How well do first-principles methods describe rock-salt SrS (Fm-3m)?

Entropy at 300 K: calculated: LDA 66.2 J/(K mol SrS); PET-OMAD-S (machine-learned potential) 68.9 J/(K mol SrS); PBE 69.76 J/(K mol SrS); r2SCAN 67.4 J/(K mol SrS); PBEsol 67.78 J/(K mol SrS) | measured: 68.2 J/(mol K) (standard entropy, cubic, 298 K)
Cohesive energy: calculated: diffusion Monte Carlo, on the r2SCAN+rVV10 structure 4.73 eV/atom; diffusion Monte Carlo on cohesion (with LDA's fixed nodes) 4.76 eV/atom; the RPA on formation and cohesion (on r2SCAN's orbitals) 4.61 eV/atom; AFQMC on cohesion (with the RPA's size correction) 4.84 eV/atom; PBE 4.5 eV/atom; AFQMC, on the r2SCAN+rVV10 structure 4.83 eV/atom; r2SCAN+rVV10 5 eV/atom; RPA, on the r2SCAN+rVV10 structure 4.62 eV/atom; r2SCAN 4.84 eV/atom | measured: 218.4 kcal/mol, or 4.735 eV per atom; 226 kcal/mol, or 4.9 eV per atom (298 K)
Band gap: calculated: GLLB-SC 4.87 eV; GW (G0W0 from LDA) 4.11 eV; GW (G0W0 from PBEsol) 3.86 eV; mBJ 3.67 eV; DD-PBE0 3.88 eV; PBE0 4.15 eV; r2SCAN 2.90 eV; DD-RSH-CAM with spin-orbit coupling, on the r2SCAN+rVV10 structure 4.23 eV; HSE06 3.46 eV; PBEsol 2.29 eV; HSE06 with spin-orbit coupling, on the r2SCAN+rVV10 structure 3.40 eV; HSE06@PBE 3.48 eV; PBE 2.50 eV; WC 2.38 eV | measured: 4.32 eV (an indirect gap, at an unstated temperature); 4.1 eV (298 K); 4.3 eV (rock salt, indirect)
Bulk modulus: calculated: PBE 48.65 GPa; PET-MAD-S 1.6 (machine-learned potential) 53.33 GPa; r2SCAN+rVV10 54 GPa; SevenNet-l3i5+D3(BJ) (machine-learned potential) 52.6 GPa; r2SCAN 52.4 GPa; PBEsol 53.3 GPa; PET-OMAD-S+D3(BJ) (machine-learned potential) 56.98 GPa; PET-OMAD-S (machine-learned potential) 51.4 GPa; LDA 58.63 GPa; SevenNet-l3i5 (machine-learned potential) 47.72 GPa; r2SCAN+D3(BJ) 54.42 GPa; rev-vdW-DF2 51.61 GPa; HSE06 51.52 GPa; AM05 50.46 GPa | measured: 58 GPa
LO phonon: calculated: r2SCAN+rVV10 293 cm⁻¹; PBEsol 284 cm⁻¹; LDA 291 cm⁻¹; revPBE 271 cm⁻¹; RPBE 270 cm⁻¹; PBE0 289 cm⁻¹; PBE 277 cm⁻¹; r2SCANh 292 cm⁻¹; r2SCAN 289 cm⁻¹; r2SCAN0 295 cm⁻¹; HSEsol 293 cm⁻¹; HSE06 288 cm⁻¹; r2SCAN+D3 294 cm⁻¹; revPBE+D3 291 cm⁻¹ | measured: 284 cm⁻¹ (NaCl type); 282 cm⁻¹
Formation energy: calculated: LDA -2.321 eV/atom; r2SCAN+rVV10 -2.489 eV/atom; MACE-MPA-0 (a learned potential that was trained on PBE), at its own relaxed structure and not DFT's -2.144 eV/atom; PBEsol -2.2 eV/atom; r2SCAN+D4 -2.475 eV/atom; PBE0 -2.359 eV/atom; r2SCAN -2.468 eV/atom; MACE-MPA-0 (machine-learned potential) -2.152 eV/atom; vdW-DF -2.548 eV/atom; r2SCAN0 -2.536 eV/atom; r2SCAN-L -2.384 eV/atom; LAK -2.493 eV/atom; HSE06 -2.332 eV/atom; PBE -2.164 eV/atom | measured: -473 kJ/mol, or -2.45 eV/atom (formation enthalpy, 298 K, thermochemical tables); -472.4 kJ/mol, or -2.448 eV/atom (formation enthalpy, 298 K); -110 kcal/mol, or -2.39 eV/atom (formation enthalpy, 298 K); -452.3 kJ/mol, or -2.344 eV/atom (formation enthalpy, 298 K)